r2SCAN+rVV10 run on La6IrS5 (C2/m) finished: elastic stiffness constant C11 = 124 GPa, elastic stiffness constant C12 = 54.1 GPa, elastic stiffness constant C13 = 61.4 GPa, elastic stiffness constant C22 = 128 GPa, elastic stiffness constant C23 = 60.1 GPa, elastic stiffness constant C33 = 120 GPa
MACE-MPA-0 (machine-learned potential) run on AlTiSe (P4/nmm) (remark: without LO-TO splitting) finished: maximum zone-center phonon frequency (no LO-TO splitting) = 396 1/cm
r²SCAN run on SrBON (P2_1/c) finished: low-frequency dielectric constant = 10.2
r²SCAN run on CoNb8Mo3O32 (P1) (remark: the magnetic order is undecided) finished: site magnetic moment (max.) = 1.02 μB, magnetisation μ0M = 0.06 T, energy advantage of parallel spin alignment over the best alternative arrangement = 0.0 meV per magnetic atom
r²SCAN run on IrCsS2 (P-3m1) finished: lattice constant a = 3.734 Å, c-axis length = 7.548 Å, ρ_calc = 7.093 g/cc, average nearest-neighbour interatomic distance = 2.675 Å
r²SCAN run on NiPt3Zr4Ge4 (R3m), using the Ti4Pt3NiGe4 cell parameters finished: average nearest-neighbour interatomic distance = 2.508 Å, average distance from the Zr site to its first coordination shell = 2.633 Å
r²SCAN run on CsBe4B3O9 (Pnma) finished: bulk modulus B = 83 GPa
GGA-PBEsol run on Zn2PbMgSe4 (I-42m) (remark: without LO-TO splitting) finished: maximum zone-center phonon frequency (no LO-TO splitting) = 296 1/cm
r²SCAN run on P2O5 (Fdd2) finished: rms displacement of P along the a axis at 298 K = 0.079 Å, rms vibrational amplitude of P in the b direction at 298 K = 0.080 Å, rms vibrational amplitude of phosphorus in the c direction at 298 K = 0.101 Å, rms displacement of O along the a axis at 298 K = 0.111 Å, rms vibrational amplitude of O in the b direction at 298 K = 0.116 Å, rms vibrational amplitude of oxygen in the c direction at 298 K = 0.118 Å
r²SCAN run on CoPdAs (F-43m), on the lattice of RuPdAs finished: average nearest-neighbour interatomic distance = 2.488 Å, average nearest-neighbor distance at the 4-coordinate Co site = 2.488 Å
HSE run on berthierite (FeSb2S4) (Pnma) finished: formation enthalpy = -0.41 eV atom⁻¹ [measured: formation enthalpy = -256.2 kJ/mol (298.15 K, critical compilation of equilibrium and calorimetric data)]
r²SCAN run on SnYSrSb3 (Pm) finished: ρ_calc = 5.61 g/cc, E_hull (compound itself excluded from the hull) = 49 meV per atom, crystal binding energy relative to isolated atoms = 3.63 eV atom⁻¹, electronic DOS g(EF) = 0.16 per eV per atom
r²SCAN run on Sr2CN2Cl2 (C2/m) finished: V/N = 21.2 A^3/atom [measured: volume = 20.98 Å³/atom (diffraction)]
r2SCAN+rVV10 run on ZrK3Se3 (C2/m) finished: electric field gradient Vzz at Zr = -9.06 ×10²¹ V/m², ηQ(Zr) = 0.67, Zr NQCC (absolute value) = 38.6 MHz, highest zero-field quadrupole resonance frequency of the Zr nuclei = 10.8 MHz
r²SCAN run on EuFr2F4 (I4/mmm) finished: ħω_p (intraband, unscreened) = 1.06 eV, minimum Drude plasma frequency over polarization directions = 0.98 eV, lowest plasmon energy = 0.68 eV, interband transition threshold = 2.54 eV, optical transparency window width ΔE above the plasmon = 1.86 eV, total solar absorptance of an opaque surface = 94 %
r2SCAN+rVV10 run on orthorhombic Nb2C(100)/hexagonal LaCu2(10-11) interface finished: work of separation = 3.30 J/m^2, closest atomic contact across the interface = 1.96 Å, ΔΦ (film relative to the substrate) = 0.0427 eV